Simulation summary

VPd2Au [P4/mmm] by r2SCAN -> calculated band gap with spin-orbit coupling 0.00 eV
VTe3 [Cmcm] by r2SCAN+rVV10 -> calculated band gap with spin-orbit coupling 0.00 eV
double perovskite Sr2ZnMoO6 [I4/m] by GW (G0W0@r2SCAN) -> calculated band gap with spin-orbit coupling 3.97 eV [observed: band gap 2.7 eV (powder, diffuse reflectance)]
V3Pd6Pt2 [P-1] by r2SCAN -> calculated band gap with spin-orbit coupling 0.00 eV
Hf2TiN3 [I4/mmm] by r2SCAN -> calculated band gap with spin-orbit coupling 0.00 eV
GdUTe4 [Imm2] by r2SCAN+rVV10 -> calculated band gap with spin-orbit coupling 0.00 eV
Y6As3TeS2 [C2/m] by r2SCAN -> calculated band gap with spin-orbit coupling 0.00 eV
Mo(Se1−xSx)2 (x = 0.375) [P63/mmc], random solid solution by HSE06 -> calculated band gap with spin-orbit coupling 1.42 eV, calculated least direct gap 1.90 eV, calculated gap bowing 0.00 eV